Computed values

When Nb5P4 (space group I4/m) is calculated with DFT-r2SCAN, the per-atom electron population of the occupied Nb(4d) states is 4.3, the centroid of the occupied Nb 4d PDOS (E_F = 0) is -2.53 eV, the per-atom electron population of the occupied P(3p) states is 3.5 and the centroid of the occupied P 3p PDOS (E_F = 0) is -3.46 eV. When O14P2Pb3TeZn3 (space group P321) is calculated with DFT-r2SCAN (remark: signs depend on the cell's orientation), the Pockels tensor component r11 (electronic part) is 1.13 pm/V and the Pockels tensor component r41 (electronic part) is 0.00 pm/V. When Pd15Sn4V (space group P4/mmm) is calculated with DFT-r2SCAN, the density of states at the Fermi level with spin-orbit coupling is 0.22 per eV per atom. When Ag5Ga2 (space group C2/c) is calculated with DFT-r2SCAN, the average interband ε₂ between 800 and 2500 nm is 51. When Ca12Sr3Zn (space group P4/mmm) is calculated with DFT-r2SCAN, the shortest Ca–Ca bond length is 3.48 Å, the nearest-neighbour bond length d(Ca–Zn) is 3.48 Å and the nearest-neighbour bond length d(Sr–Ca) is 4.01 Å. When Mn5Si3-type Si3Y5 (absolute temperature 300 K) is calculated with DFT-r2SCAN, the frequency ω at which the normalized cumulative κ_L reaches 50% is 49 cm^-1 and the frequency ω at which the normalized cumulative κ_L reaches 90% is 119 cm^-1. We ran LAK on CdSe (space group P4_2/mnm) and found that its atomic volume is 32 Å^3/atom. In experiments on CdSe (P63mc), the volume is 28.05 Å³/atom (diffraction). We ran optB88-vdW on Nb2CSe2 (space group R-3m) (started as R-3m) and found that its formation energy from the elements is -0.9 eV per atom. We ran r²SCAN+rVV10 on AlCsH8N4 (space group P4/n) and found that its average phonon frequency of the Cs atoms is 56 cm^-1, its average phonon frequency of the Al atoms is 426 cm^-1, its average phonon frequency of the N atoms is 477 cm^-1 and its average phonon frequency of the H atoms is 1631 cm^-1. When ClH8N4P (space group Pbcn) is calculated with r²SCAN+rVV10, the E_hull is 17 meV atom⁻¹, the atomization energy per atom is 3.60 eV per atom and the calculated density is 1.59 g/cm3. We ran DFT-r2SCAN on perovskite CaNbO3 and found that its formation energy from the elements is -3.1 eV per atom. We ran DFT-r2SCAN on NdAsO4 (space group I41/a) and found that its elastic stiffness constant C11 is 241 GPa, its elastic stiffness constant C12 is 125 GPa, its elastic stiffness constant C13 is 102 GPa, its elastic stiffness constant C33 is 211 GPa, its elastic stiffness constant C44 is 65.9 GPa and its elastic stiffness constant C66 is 83.1 GPa.